Simulation summary

## tetragonal ordered Hf0.25Ti0.75Zn [I4/mmm]
DFT-HSE06 results
V/N: 16.2 Å³ per atom

## trigonal barium strontium ruthenium oxide (Ba3SrRu2O9) [P-3m1]
DFT-r2SCAN results
V/N: 14.7 Å³ per atom

## Ba5Bi4 [Cmce]
r2SCAN+rVV10 results
V/N: 42.6 Å³ per atom

## cubic rubidium potassium phosphide (RbK2P) [Fm-3m]
DFT-HSE06 results
V/N: 32.4 Å³ per atom

## CsK2Yb(PO4)2 [P-3m1]
DFT-r2SCAN results
V/N: 15.6 Å³ per atom
lab value: volume 15.63 Å³/atom (293 K, diffraction)

## monoclinic scandium gallium oxide (ScGaO3) [C2/c]
DFT-r2SCAN results
V/N: 11.8 Å³ per atom

## C4H6O3 [P21/c]
r2SCAN+rVV10 results
V/N: 8.3 Å³ per atom
lab value: volume 8.87 Å³/atom (200 K, diffraction)

## orthorhombic Mg3Se2S [Immm]
DFT-r2SCAN results
V/N: 19.5 Å³ per atom

## cubic Be3Cd4Si3O12Se [P-43n]
DFT-r2SCAN results
V/N: 13.4 Å³ per atom

## tetragonal intermetallic V3Pt5 [P4/mmm]
DFT-r2SCAN results
V/N: 14.4 Å³ per atom

## orthorhombic intermetallic WMoIrAl [Pmmm]
TM results
V/N: 14.8 Å³ per atom

## tetragonal barium indium aluminum telluride (BaInAlTe4) [P4/nbm]
DFT-r2SCAN results
V/N: 38.2 Å³ per atom